DFT results

[HSEsol] Sc₄CSb₂ (space group I4/mmm, tetragonal): volume = 20 Å³ per atom
[r2SCAN+rVV10] film of HfN(100) (Fm3̄m) on BN(0001) (P6₃/mmc): shortest distance across = 2.82 Å, interface dipole = 0.48 eV
[GLLB-SC] BeSiP2 (space group Pna21): hole mass (harmonic mean over directions) = 0.414 m_e
[r2SCAN+rVV10] AlCuCaSr (space group R3m, rhombohedral): magnetic moment = 0.1 μB per atom
[r2SCAN] Cd₃MgO₄ (space group P4̄3m, cubic), -1.5% uniaxial strain parallel to [110] (remark: without LO-TO splitting): highest zone-center phonon = 507 cm⁻¹
[r2SCAN] SrMgIr2Si (space group P4/nmm): mean Bader charge (Sr) = 1.37 e, mean Bader charge (Mg) = 1.49 e, mean Bader charge (Ir) = -2.02 e, mean Bader charge (Si) = 1.17 e
[HSE06] PdClF₂ (space group P1, triclinic): computed band gap = 1.5 eV
[G0W0@r2SCAN (with r2SCAN's spin-orbit coupling added)] CdSbP (space group C2, monoclinic): computed least direct gap by G0W0 with spin-orbit coupling = 1.14 eV, computed excess of the least direct gap over the band gap by G0W0 with spin-orbit coupling = 0.43 eV
[r2SCAN+rVV10 with HSE06 band edges] Sc₂S₃(001) (Fddd) on a Sb₂Te₃(0001) (R3̄m) substrate: valence offset (film less substrate) = -0.837 eV, conduction offset (film less substrate) = 0.883 eV
[r2SCAN] Ga₀.₉Ti₀.₁O₁.₁₃N₀.₂₈ in contact with GaAs (remark: a learned potential made the glass; this method failed its lab check): insulator density = 4.948 g/cm³, insulator's optical permittivity = 4.007
[r2SCAN+rVV10 shifted to the HSE06 gap] Rb2PaPu2S6 (space group C2/m): computed onset above band gap = 0.03 eV, onset of direct absorption at 10 per μm = 2.08 eV, efficiency of an ideal solar cell 0.5 μm thick by direct absorption = 14.8 %
[r2SCAN] MnY₂LiS₅ (space group Cmc2₁, orthorhombic): field gradient Vzz (Li) = -0.031 ×10²¹ V/m², field gradient's asymmetry (Li) = 0.28, quadrupole coupling size (Li) = 0.030 MHz, highest NQR line (Li) = 0.015 MHz, field gradient Vzz (Mn) = 3.10 ×10²¹ V/m², field gradient's asymmetry (Mn) = 0.22
[r2SCAN] Ni₆Ge₂Sb (space group P6̄2m, hexagonal): bulk modulus = 168 GPa
[r2SCAN + spin-orbit coupling] Lu2TiO5 (space group Cmcm): valence spin splitting = 0.00 meV, valence spin splitting coefficient α = 0.00 eV Å, conduction spin splitting = 0.00 meV, conduction spin splitting coefficient α = 0.00 eV Å
[r2SCAN+rVV10] BaAu2SnSb (space group I-4m2): elastic constant (C11) = 97.0 GPa, elastic constant (C12) = 49.0 GPa, elastic constant (C13) = 62.6 GPa, elastic constant (C33) = 82.9 GPa, elastic constant (C44) = 23.6 GPa, elastic constant (C66) = 29.2 GPa
[r2SCAN] Au2HgSiS3Te (space group Cm), +0.75% biaxial strain in the (001) plane (remark: without LO-TO splitting): highest zone-center phonon = 507 cm⁻¹
[PBEsol] PdHfGe (space group P6₃mc, hexagonal), neutral Pd_Ge, 36-site supercell, all Δμ = 0 relative to the elemental phases: formation energy = 1.3 eV
[r2SCAN+U] layered lithium chromite: shear modulus = 86.9 GPa, Young's modulus = 216 GPa, Poisson ratio = 0.24, density = 4.33 g/cm³, hydrostatic bulk modulus = 136 GPa, universal anisotropy index = 0.81; vs experimental value: bulk modulus 161 GPa
[DD-RSH-CAM] Ca2Mg2GeSi (space group P4mm), Li on Mg's site: transition level above valence band (0/-1) = 0.01 eV, transition level below conduction band (0/-1) = 0.38 eV
[QSGW] AlGaOs (space group Fdd2, orthorhombic): least direct gap by QSGW = 1.51 eV
[r2SCAN] C₁₄H₈O₃ (space group C2/c, monoclinic): r2SCAN gap without the coupling = 2.24 eV
[r2SCAN] FeNi3 (space group I4/mmm): largest atomic moment = 3.11 μB, magnetisation = 1.37 T, size of the spin polarisation at Fermi level = 72 %, lead of parallel spins over the best other order = 86 meV per magnetic atom; vs experimental value: FeNi3 (Pm-3m): ordered moment 2.75 μB (for Fe, neutron diffraction); FeNi3 (fcc): saturation magnetisation 1.265 T (300 K)
[r2SCAN+rVV10 shifted to the HSE06 gap] C₅H₇N₉ (space group Pc, monoclinic): onset of direct absorption at 1 per μm = 4.96 eV, computed onset above band gap = 0.21 eV, onset of direct absorption at 10 per μm = 5.20 eV, direct absorption at 589 nm = 0.00 per μm, efficiency of an ideal solar cell 0.5 μm thick by direct absorption = 0.0 %
[r2SCAN + spin-orbit coupling] Sr(H₂PO₂)₂ (strontium phosphinate) (space group C2/c, monoclinic), electrons as charge carriers: Seebeck coefficient at 300 K (doping 1e+18 per cm³) = -632 μV/K, Seebeck coefficient at 300 K (doping 1e+19 per cm³) = -434 μV/K, Seebeck coefficient at 300 K (doping 1e+20 per cm³) = -243 μV/K, Seebeck coefficient at 300 K (doping 1e+21 per cm³) = -92 μV/K